{"formula": "LaRuSi3 (BaNiSn3-type tetragonal, I4mm, 10 atoms per cell, powder X-ray diffraction)", "source": "experimental", "unit cell volume [Å³]": 180.7}